monoclinic K$_{2}$Zn$_{3}$SnAs$_{4}$ [Cm] by r²SCAN+rVV10 -> energy above hull 3 meV/atom, cohesive energy 2.71 eV/atom, states at Fermi level 0.012 per eV per atom, unenhanced Sommerfeld coefficient 0.3 mJ/(mol K²), density 4.68 g/cm³, formation energy with spin-orbit coupling -0.451 eV/atom
orthorhombic La$_{5}$Fe$_{2}$Bi [Fmmm] by r2SCAN meta-GGA -> energy above hull 131 meV/atom, cohesive energy 4.12 eV/atom, states at Fermi level 0.61 per eV per atom, unenhanced Sommerfeld coefficient 11.52 mJ/(mol K²), density 6.92 g/cm³, formation energy with spin-orbit coupling -0.206 eV/atom
tetragonal MgZnAl$_{2}$ [I$\bar{4}$m2] by r2SCAN meta-GGA -> energy above hull 90 meV/atom, cohesive energy 2.57 eV/atom, states at Fermi level 0.35 per eV per atom, unenhanced Sommerfeld coefficient 3.32 mJ/(mol K²), density 3.53 g/cm³
tetragonal Sr$_{2}$Zn$_{4}$Ga$_{3}$Sn [P$\bar{4}$m2] by r2SCAN meta-GGA -> energy above hull 44 meV/atom, cohesive energy 2.52 eV/atom, states at Fermi level 0.33 per eV per atom, unenhanced Sommerfeld coefficient 7.7 mJ/(mol K²), density 6.01 g/cm³, formation energy with spin-orbit coupling -0.394 eV/atom
tetragonal Mg$_{12}$InGa$_{3}$ [P4/mmm] by r2SCAN meta-GGA -> energy above hull 35 meV/atom, cohesive energy 2.05 eV/atom, states at Fermi level 0.38 per eV per atom, unenhanced Sommerfeld coefficient 14.2 mJ/(mol K²), density 3.10 g/cm³
orthorhombic FeIr$_{5}$ [Amm2] by r2SCAN meta-GGA -> energy above hull 71 meV/atom, cohesive energy 6.73 eV/atom, states at Fermi level 0.92 per eV per atom, unenhanced Sommerfeld coefficient 13.08 mJ/(mol K²), density 20.18 g/cm³, formation energy with spin-orbit coupling -0.018 eV/atom
orthorhombic NaIrIn$_{3}$ [Cmmm] by r2SCAN meta-GGA -> energy above hull 22 meV/atom, cohesive energy 3.33 eV/atom, states at Fermi level 0.37 per eV per atom, unenhanced Sommerfeld coefficient 4.30 mJ/(mol K²), density 8.28 g/cm³, formation energy with spin-orbit coupling -0.241 eV/atom
NbPd3 [P63/mmc] by r2SCAN meta-GGA -> energy above hull 30 meV/atom, cohesive energy 5.10 eV/atom, states at Fermi level 0.56 per eV per atom, unenhanced Sommerfeld coefficient 5.28 mJ/(mol K²), density 11.18 g/cm³
monoclinic Pd$_{3}$Bi$_{2}$Se [C2/c] by r2SCAN meta-GGA -> energy above hull 95 meV/atom, cohesive energy 3.47 eV/atom, states at Fermi level 0.36 per eV per atom, unenhanced Sommerfeld coefficient 5.10 mJ/(mol K²), density 11.08 g/cm³, formation energy with spin-orbit coupling -0.201 eV/atom
monoclinic Ca$_{3}$Ni$_{4}$Cu$_{2}$ [C2/m] by r2SCAN meta-GGA -> energy above hull 14 meV/atom, cohesive energy 3.73 eV/atom, states at Fermi level 0.50 per eV per atom, unenhanced Sommerfeld coefficient 10.62 mJ/(mol K²), density 5.07 g/cm³
AlB2-type lutetium diboride (LuB2) [P6/mmm] by r2SCAN meta-GGA -> energy above hull 0.0 meV/atom, cohesive energy 6.34 eV/atom, states at Fermi level 0.26 per eV per atom, unenhanced Sommerfeld coefficient 1.86 mJ/(mol K²), density 9.79 g/cm³; vs expt.: density = 9.656 g/cm³ (X-ray density)
Nb5VRu4 [C2/m] by r2SCAN meta-GGA -> energy above hull 41 meV/atom, cohesive energy 6.46 eV/atom, states at Fermi level 0.65 per eV per atom, unenhanced Sommerfeld coefficient 15.3 mJ/(mol K²), density 9.72 g/cm³
Rb2AgCuBr4Cl2 [I4/mmm] by r²SCAN+U+rVV10 -> energy above hull 22 meV/atom, states at Fermi level 0.17 per eV per atom, unenhanced Sommerfeld coefficient 4.1 mJ/(mol K²), density 4.44 g/cm³
Pt2AuIn [P4/mmm] by r2SCAN meta-GGA -> energy above hull 11 meV/atom, cohesive energy 4.67 eV/atom, states at Fermi level 0.20 per eV per atom, unenhanced Sommerfeld coefficient 1.88 mJ/(mol K²), density 17.39 g/cm³, formation energy with spin-orbit coupling -0.354 eV/atom
tetragonal NaAg$_{5}$Cl$_{8}$ [I$\bar{4}$] by r²SCAN+rVV10 -> energy above hull 28 meV/atom, cohesive energy 2.80 eV/atom, states at Fermi level 0.72 per eV per atom, unenhanced Sommerfeld coefficient 23.7 mJ/(mol K²), density 4.72 g/cm³
hexagonal platinum silicide (PtSi) [P6$_{3}$/mmc] by r2SCAN meta-GGA -> energy above hull 97 meV/atom, cohesive energy 5.77 eV/atom, states at Fermi level 0.31 per eV per atom, unenhanced Sommerfeld coefficient 1.46 mJ/(mol K²), density 11.71 g/cm³, formation energy with spin-orbit coupling -0.572 eV/atom; vs expt.: PtSi (orthorhombic, Pnma): density = 12.4 g/cm³ (298 K); PtSi (Pnma): formation enthalpy = -120 kJ/mol (298.15 K)
monoclinic Ni$_{5}$B$_{2}$ [C2/c] by r2SCAN meta-GGA -> energy above hull 0.0 meV/atom, cohesive energy 5.35 eV/atom, states at Fermi level 0.46 per eV per atom, unenhanced Sommerfeld coefficient 7.63 mJ/(mol K²), density 8.26 g/cm³
orthorhombic TiNb$_{3}$B$_{4}$ [Pmm2] by r2SCAN meta-GGA -> energy above hull 0.0 meV/atom, cohesive energy 6.96 eV/atom, states at Fermi level 0.25 per eV per atom, unenhanced Sommerfeld coefficient 4.72 mJ/(mol K²), density 6.85 g/cm³
TaNi5Pt6 [Cmmm] by r2SCAN meta-GGA -> energy above hull 6 meV/atom, cohesive energy 5.77 eV/atom, states at Fermi level 0.78 per eV per atom, unenhanced Sommerfeld coefficient 22.1 mJ/(mol K²), density 16.74 g/cm³, formation energy with spin-orbit coupling -0.317 eV/atom
rhombohedral CaAg$_{2}$Au$_{4}$Ge [R$\bar{3}$m] by r2SCAN meta-GGA -> energy above hull 140 meV/atom, cohesive energy 3.38 eV/atom, states at Fermi level 0.24 per eV per atom, unenhanced Sommerfeld coefficient 4.56 mJ/(mol K²), density 12.28 g/cm³, formation energy with spin-orbit coupling -0.202 eV/atom
orthorhombic ZrPdZn [Cmcm] by r2SCAN meta-GGA -> energy above hull 0.0 meV/atom, cohesive energy 4.36 eV/atom, states at Fermi level 0.58 per eV per atom, unenhanced Sommerfeld coefficient 4.11 mJ/(mol K²), density 8.44 g/cm³
orthorhombic TiCu$_{2}$Zn$_{4}$ [Cmmm] by r2SCAN meta-GGA -> energy above hull 94 meV/atom, cohesive energy 2.72 eV/atom, states at Fermi level 0.32 per eV per atom, unenhanced Sommerfeld coefficient 5.25 mJ/(mol K²), density 7.60 g/cm³
monoclinic BaPtSb$_{2}$ [P2/m] by r²SCAN+rVV10 -> energy above hull 43 meV/atom, cohesive energy 4.39 eV/atom, states at Fermi level 0.12 per eV per atom, unenhanced Sommerfeld coefficient 1.16 mJ/(mol K²), density 8.25 g/cm³, formation energy with spin-orbit coupling -0.883 eV/atom
hexagonal Y$_{3}$Ir$_{2}$PtSn$_{3}$ [P$\bar{6}$2m] by r2SCAN meta-GGA -> energy above hull 37 meV/atom, cohesive energy 5.66 eV/atom, states at Fermi level 0.44 per eV per atom, unenhanced Sommerfeld coefficient 9.36 mJ/(mol K²), density 10.44 g/cm³, formation energy with spin-orbit coupling -0.968 eV/atom
orthorhombic ScZr$_{2}$Co [Pnma] by r2SCAN meta-GGA -> energy above hull 64 meV/atom, cohesive energy 5.15 eV/atom, states at Fermi level 0.88 per eV per atom, unenhanced Sommerfeld coefficient 8.32 mJ/(mol K²), density 5.88 g/cm³
trigonal SrMgAg$_{2}$Sn$_{2}$ [P$\bar{3}$m1] by r2SCAN meta-GGA -> energy above hull 44 meV/atom, cohesive energy 2.98 eV/atom, states at Fermi level 0.42 per eV per atom, unenhanced Sommerfeld coefficient 6.00 mJ/(mol K²), density 6.34 g/cm³, formation energy with spin-orbit coupling -0.350 eV/atom
SrFeB [P4/nmm] by r²SCAN+rVV10 -> energy above hull 148 meV/atom, cohesive energy 4.47 eV/atom, states at Fermi level 0.49 per eV per atom, unenhanced Sommerfeld coefficient 3.45 mJ/(mol K²), density 4.28 g/cm³
orthorhombic MnFeAl$_{12}$ [Amm2] by r2SCAN meta-GGA -> energy above hull 8 meV/atom, cohesive energy 3.77 eV/atom, states at Fermi level 0.24 per eV per atom, unenhanced Sommerfeld coefficient 8.0 mJ/(mol K²), density 3.47 g/cm³
orthorhombic Sr$_{3}$NiAs$_{2}$ [Pnma] by r²SCAN+rVV10 -> energy above hull 120 meV/atom, cohesive energy 3.82 eV/atom, states at Fermi level 0.08 per eV per atom, unenhanced Sommerfeld coefficient 1.08 mJ/(mol K²), density 4.95 g/cm³
tetragonal IrPd$_{8}$ [I4/mmm] by r2SCAN meta-GGA -> energy above hull 63 meV/atom, cohesive energy 4.37 eV/atom, states at Fermi level 1.24 per eV per atom, unenhanced Sommerfeld coefficient 26.28 mJ/(mol K²), density 12.91 g/cm³, formation energy with spin-orbit coupling 0.054 eV/atom
orthorhombic CaGa [Cmcm] by r2SCAN meta-GGA -> energy above hull 0.0 meV/atom, cohesive energy 3.00 eV/atom, states at Fermi level 0.44 per eV per atom, unenhanced Sommerfeld coefficient 2.10 mJ/(mol K²), density 3.54 g/cm³
Sr2Rh5InSi2 [P4/mbm] by r2SCAN meta-GGA -> energy above hull 45 meV/atom, cohesive energy 4.96 eV/atom, states at Fermi level 0.31 per eV per atom, unenhanced Sommerfeld coefficient 7.3 mJ/(mol K²), density 8.14 g/cm³